Computed values

Calculations on Zr2TiN (Immm) with DFT-r2SCAN yield a cell volume per atom of 17 Å3/atom.

With DFT-r2SCAN, we obtain for Sc8BiSb5 (I-4) a cell volume per atom of 24 Å3/atom.

With DFT-r2SCAN, we obtain for Li3OsH7 (Cm) a cell volume per atom of 8 Å3/atom.

With DFT-r2SCAN, we obtain for orthorhombic ZrMo2O8 (ε_biax = +1.6% in the (001) plane) a cell volume per atom of 19 Å3/atom. As measured, unstrained ZrMo2O8 (Pmn21) has a volume of 17.87 Å³/atom (diffraction).